Computed values

Q: What does DFT-PBEsol give for magnesite (magnesium carbonate) (space group #167) (-0.8% (10-10) biaxial strain) (remark: without LO-TO splitting)?
A: The highest zone-center phonon is 1456 cm⁻¹.
Experiment gives unstrained MgCO3 (R-3c) a highest zone-centre phonon of 1446 cm⁻¹ (single crystal, Raman).

Task: estimate the DFT-PBEsol result for CuMgSn (space group #216) (remark: without LO-TO splitting).
Answer: highest zone-center phonon 230 cm⁻¹

Task: estimate the PET-MAD-S 1.6 (machine-learned potential) result for AgAuPd2Sn (space group #156) (remark: without LO-TO splitting).
Answer: highest zone-center phonon 193 cm⁻¹

Task: estimate the r²SCAN+rVV10 result for BiRbSe2 (space group #166) (remark: without LO-TO splitting).
Answer: highest zone-center phonon 160 cm⁻¹

Q: What does DFT-PBE give for a freestanding sheet of lead(II) fluoride (PbF2) (remark: without LO-TO splitting)?
A: The highest zone-center phonon is 233 cm⁻¹.

Task: estimate the DFT-r2SCAN result for rock-salt zirconium nitride (space group #225) (-3% (001) biaxial strain) (remark: without LO-TO splitting).
Answer: highest zone-center phonon 573 cm⁻¹

Q: What does PET-OMat-S (machine-learned potential) give for HfNTi (space group #31) (remark: without LO-TO splitting)?
A: The highest zone-center phonon is 558 cm⁻¹.

Q: What does DFT-r2SCAN give for Be4MgS5 (space group #82) (remark: without LO-TO splitting)?
A: The highest zone-center phonon is 585 cm⁻¹.

Q: What does PET-OMAD-S (machine-learned potential) give for pyrite-type rhodium ditelluride (remark: without LO-TO splitting)?
A: The highest zone-center phonon is 198 cm⁻¹.

Task: estimate the PET-OMat-S (machine-learned potential) result for lanthanum scandate (LaScO3) (space group #187) (remark: without LO-TO splitting).
Answer: highest zone-center phonon 643 cm⁻¹

Q: What does PET-OMat-S (machine-learned potential) give for AlB2-type magnesium diboride (at a pressure of 10 GPa) (remark: without LO-TO splitting)?
A: The highest zone-center phonon is 720 cm⁻¹.

Q: What does PET-OMat-S (machine-learned potential) give for GeSSeSn (space group #160) (remark: without LO-TO splitting)?
A: The highest zone-center phonon is 223 cm⁻¹.

Task: estimate the DFT-r2SCAN result for CSiW2 (space group #187) (remark: without LO-TO splitting).
Answer: highest zone-center phonon 613 cm⁻¹

Task: estimate the DFT-PBEsol result for C2Ta3W (space group #156) (remark: without LO-TO splitting).
Answer: highest zone-center phonon 677 cm⁻¹

Q: What does DFT-PBEsol give for breithauptite (NiSb) (space group P63/mmc) (remark: without LO-TO splitting)?
A: The highest zone-center phonon is 265 cm⁻¹.

Q: What does DFT-PBEsol give for O4OsZn (space group #13) (remark: without LO-TO splitting)?
A: The highest zone-center phonon is 802 cm⁻¹.

Q: What does DFT-r2SCAN give for CaF2-type cobalt disilicide (at a pressure of 5 GPa) (remark: without LO-TO splitting)?
A: The highest zone-center phonon is 364 cm⁻¹.

Task: estimate the r²SCAN+rVV10 result for gallium(II) sulfide (GaS) (space group #12) (remark: without LO-TO splitting).
Answer: highest zone-center phonon 363 cm⁻¹
When GaS (layered hexagonal, P63/mmc) is measured, the highest zone-centre phonon is 359 cm⁻¹ (Raman spectroscopy).

Task: estimate the DFT (LDA) result for γ-TiAl (space group P4/mmm) (remark: without LO-TO splitting).
Answer: highest zone-center phonon 318 cm⁻¹

Task: estimate the DFT-PBE result for NaI (space group Fm-3m) (remark: without LO-TO splitting).
Answer: highest zone-center phonon 103 cm⁻¹
In the lab, NaI (Fm-3m) shows a highest zone-centre phonon of 115 cm⁻¹ (film, far-infrared transmission).

Task: estimate the DFT-r2SCAN result for hcp Cd (space group P63/mmc) (remark: doubtful: it relaxed to a cell whose proportions differ from the given one's by over 8%; without LO-TO splitting).
Answer: highest zone-center phonon 87 cm⁻¹

Task: estimate the DFT-r2SCAN result for F3LiMg (space group #62) (remark: without LO-TO splitting).
Answer: highest zone-center phonon 526 cm⁻¹

Task: estimate the DFT-r2SCAN result for KCu3S2 (space group C2/m) (remark: without LO-TO splitting).
Answer: highest zone-center phonon 325 cm⁻¹

Task: estimate the vdW-DF-cx result for fluorite-type lutetium dihydride (space group #225) (+0.75% (001) biaxial strain) (remark: without LO-TO splitting).
Answer: highest zone-center phonon 1229 cm⁻¹
In the lab, unstrained LuH2 (Fm-3m) shows a highest zone-centre phonon of 1200 cm⁻¹ (powder, Raman spectroscopy).

Q: What does PW91 give for AgMo (space group #51) (remark: without LO-TO splitting)?
A: The highest zone-center phonon is 204 cm⁻¹.

Q: What does DFT-r2SCAN give for InO8Ta2Tb (space group #3) (remark: without LO-TO splitting)?
A: The highest zone-center phonon is 820 cm⁻¹.

Task: estimate the SevenNet-l3i5 (machine-learned potential) result for In2Ga3Sb5 (space group R3m) (remark: without LO-TO splitting).
Answer: highest zone-center phonon 175 cm⁻¹

Task: estimate the DFT-PBEsol result for CaGe2Sn2 (space group #164) (remark: without LO-TO splitting).
Answer: highest zone-center phonon 163 cm⁻¹

Task: estimate the DFT-PBEsol result for AuLi2Sn (space group #216) (remark: without LO-TO splitting).
Answer: highest zone-center phonon 345 cm⁻¹

Task: estimate the DFT-HSE06 result for F3LiRa (space group #194) (remark: without LO-TO splitting).
Answer: highest zone-center phonon 576 cm⁻¹

Task: estimate the DFT (LDA) result for Heusler ScPd2In (space group Fm-3m) (remark: without LO-TO splitting).
Answer: highest zone-center phonon 220 cm⁻¹

Q: What does r²SCAN+rVV10 give for BiBrSe3Sn2 (space group #8) (remark: without LO-TO splitting)?
A: The highest zone-center phonon is 169 cm⁻¹.